Simulation summary

(110)-oriented Cu1 Pd1 V3 surface (space group I4mm), 8.5 Å thick film | optB86b-vdW (remark: doubtful: it includes the strain energy of another functional's geometry) | surface energy: 2.38 J/m²
(0001)-oriented Ba2 Mg12 Sn7 surface (space group P-3), outermost layer BaMg6Sn3, subsurface Sn | r²SCAN | outer atoms move out from slab middle (Ba): -0.06 Å | outer atoms move out from slab middle (Sn): 0.11 Å
Ga2 Mg1 N4 Sn1 (space group Pmm2) | TASK | electron effective mass: 0.19 electron masses
K2 Rb1 Se4 Ta1 (space group I-42m) | HSE06 | calculated band gap: 2.81 eV
Ga1 Ni9 Sb2 (space group P4/mmm) | r²SCAN | states at Fermi level with spin-orbit coupling: 0.38 per eV per atom
LaC (space group I4/mmm) | HSE06 (remark: doubtful: the average over energy may be far from the value at the Fermi level itself, and can even change the other way) | density of states within about 0.4 eV of the Fermi level: 0.267 states/eV per atom
ZrTi6Sb6 (space group P6/mmm), (10-11) surface, 12.9 Å film | GGA-PBEsol | surface energy: 1.28 J/m²
Fe1 Ga2 O8 Te1 (space group Cmmm) | r2SCAN+U | magnetic moment: 0.00 μB per atom
K3 Pa1 S6 Sc2 (space group C2/m) | r²SCAN | magnetic moment: 0.00 μB per atom
O1 Zn1 (space group P63mc), substitutional vanadium impurity at the Zn site, Wyckoff position 2b at (1/3, 2/3, 0.83) | r2SCAN with HSE06 band edges (remark: further charges may be stable) | relaxation energy (electron capture at charge +3): 0.91 eV | mean phonon energy (electron capture at charge +3): 72 meV | lower bound on the Huang Rhys factor (electron capture at charge +3): 12.5
Cr5Cu (space group Cmmm) | GGA-PBEsol | bulk modulus: 259 GPa
As2 Mg1 Pd7 Sb2 (space group I4/mmm) | r²SCAN | electrons per atom (filled shells, As 4s): 1.7 | band centre from the Fermi level (filled shells, As 4s): -11.31 eV | electrons per atom (filled shells, As 4p): 3.4 | band centre from the Fermi level (filled shells, As 4p): -3.64 eV
C4H5ClN2O4 (space group P21/c), under 6 GPa | r2SCAN+D3(BJ) (remark: doubtful) | hole mass (harmonic mean over directions): 4.754 m_e
Al2 Ni4 Y1 Zn1 (space group R-3m) | r²SCAN | reflectance (450 nm): 52 % | reflectance (550 nm): 59 % | reflectance (633 nm): 63 % | reflectance (650 nm): 64 %
sarcopside-type Co3(PO4)2, temp. 600 K | r2SCAN+U | frequency below which heat is carried (50%): 68 cm-1 | frequency below which heat is carried (90%): 195 cm-1
Br2 I2 K2 Pd1 (space group Pmm2) | r2SCAN+rVV10 | electron density of states mass: 0.97 m_e | effective density of conduction states at 300 K: 2.4e+19 per cm³ | distance to the next conduction band: 4.26 eV | hole mass: 1.8 m_e | hole density of states mass: 3.0 m_e | effective density of valence states at 300 K: 1.3e+20 per cm³
Ba2RhZn6 (space group P-3m1) | r²SCAN | absorption of a small sphere in water (400 to 700 nm): 25 μm²/μm³ | absorption of a small sphere in water (700 to 1350 nm): 6.8 μm²/μm³
P2 Ti2 Y1 Zr1 (space group I4mm), keeping the ScZrTi2P2 lattice | r²SCAN | lowest optical phonon at the zone centre (negative if imaginary): 160.2 cm⁻¹
Ge1 Hf2 O8 Sn1 (space group Imm2) | SevenNet-0 (machine-learned potential) | volume: 12.0 Å³ per atom
MoMn2P (space group Cmcm) | r²SCAN | quadrupole coupling size (Mn): 9.67 MHz | highest NQR line (Mn): 2.62 MHz | field gradient Vzz (P): 0.54 ×10²¹ V/m² | field gradient's asymmetry (P): 0.56
La3 Pd5 (space group Cmcm) | r²SCAN | permittivity at 633 nm (ε1): 4.3 | permittivity at 633 nm (ε2): 16
KNa2TaO4 (space group I-42m) | r2SCAN shifted to the HSE06 gap | onset of direct absorption at 1 per μm: 6.50 eV | calculated onset above band gap: 0.82 eV | onset of direct absorption at 10 per μm: 7.22 eV | direct absorption at 589 nm: 0.00 per μm | efficiency of an ideal solar cell 0.5 μm thick by direct absorption: 0.0 %
monoclinic HfO2 (space group P21/c), nearest-neighbor C_O–Sr_Hf pair | r²SCAN | metastable transition level above valence band (+3/+2): 1.04 eV | metastable transition level above valence band (0/-1): 2.37 eV
Ag3 B1 O3 (space group R-3c) | r²SCAN | density: 6.66 g/cm³ | energy above competing phases: -4 meV/atom | cohesive energy: 4.34 eV/atom
Ge7 Si25 (space group P1) | r²SCAN | bulk over shear modulus: 1.38 | longitudinal sound speed: 7.69 km/s | transverse sound speed: 4.67 km/s | mean sound speed: 5.16 km/s | Debye temperature: 560 K | minimum lattice thermal conductivity: 1.3 W/(m K)
Ag2 S6 Sc2 Ti1 (space group P-31m) | HSE06 | calculated band gap: 1.26 eV
Ge1 Si2 Te5 (space group C2/m) | r2SCAN+rVV10 | formation energy: 0.06 eV per atom
K2Ti(IO3)6 (space group R-3) | r²SCAN | shear modulus: 22.7 GPa | Young's modulus: 53.7 GPa | Poisson ratio: 0.19 | density: 4.66 g/cm³ | hydrostatic bulk modulus: 28.1 GPa | universal anisotropy index: 0.59; vs measured: density = 4.69 g/cm³ (calculated from X-ray cell, X-ray diffraction)
C8H16Au2N8Pt (space group P-1) | r2SCAN+rVV10 | volume: 10.3 Å³ per atom; vs measured: volume = 10.82 Å³/atom (90 K, diffraction)
Ag1 Ga1 S1 Se1 (space group Cc) | r²SCAN (remark: signs depend on the cell's orientation) | piezoelectric strain coefficient (d31): -0.1 pC/N | piezoelectric strain coefficient (d32): 0.3 pC/N | piezoelectric strain coefficient (d33): 0.7 pC/N | piezoelectric strain coefficient (d35): 3.5 pC/N
Be1 Cd3 S4 (space group P-43m), Cl_S defect | r2SCAN with HSE06 band edges (remark: further charges may be stable) | transition level above valence band (+1/-1): 2.62 eV | transition level below conduction band (+1/-1): 0.14 eV
Ga1 La1 O1 S2 (space group Pca21), temp. 300 K | r²SCAN | frequency below which heat is carried (50%): 49 cm-1 | frequency below which heat is carried (90%): 139 cm-1